Simulation summary

1. barium yttrium uranium oxide Ba3YU2O9 (Cm): r2SCAN+U electrons per atom (filled shells, U 5f) 2.7, band centre from the valence band top (filled shells, U 5f) -2.31 eV, electrons per atom (filled shells, O 2p) 4.9, band centre from the valence band top (filled shells, O 2p) -4.35 eV
2. Sc4SiGeS2 (I-4m2): rev-vdW-DF2 volume 19.0 Å³/atom
3. intermetallic CdPdAu6 (I4/mmm), under 6 GPa pressure: PBEsol lowest optical phonon at the zone centre (negative if imaginary) 61.30 cm⁻¹
4. Mg6CrVO8 (P4/mmm): r2SCAN+U magnetic moment 0.00 μB/atom
5. PtZn/InAlAs2(001) Schottky junction: r²SCAN interface energy 0.64 J/m²
6. PtGeO3 (P-1): r²SCAN volume 10.5 Å³/atom
7. Si4CGe3 (P-4m2): GFN1-xTB (tight binding) lowest optical phonon at the zone centre (negative if imaginary) 75.64 cm⁻¹
8. CdBr2 (P63mc): HSE06 theoretical least direct gap 4.06 eV, theoretical band gap with spin-orbit coupling 3.89 eV, theoretical least direct gap with spin-orbit coupling 3.89 eV [lab value: CdBr2 (R-3m): band gap = 4.5 eV, optical gap = 4.96 eV (lowest exciton absorption band)]
9. ZnSr2BaSi2O8 (P-3m1): HSE06 density 5.041 g/cm³, mean distance to the nearest neighbour 1.849 Å, lattice constant a 5.518 Å, lattice constant c 7.021 Å, mean distance from the Zn site to its 6 nearest neighbours 2.106 Å
10. gallium aluminum antimonide GaAl2Sb3 (Cc), V_Sb center, at (0.12, 0.08, 0.37), Wyckoff 4a: r2SCAN+rVV10 with HSE06 band edges (remark: further charges may be stable) emission width at 300 K (electron capture at charge -2) 0.30 eV
11. RhCaGeSi2 (I4mm): r²SCAN electrons per atom (filled shells, Si 3p) 2.8, band centre from the Fermi level (filled shells, Si 3p) -3.84 eV
12. bismuth magnesium vanadium oxide BiMg2VO6 (Cmcm): r2SCAN shifted to the HSE06 gap refractive index at long wavelengths 2.00, electronic permittivity 3.99, refractive index at 589 nm 2.05, birefringence at long wavelengths 0.053, birefringence at 589 nm 0.062, Abbe number 26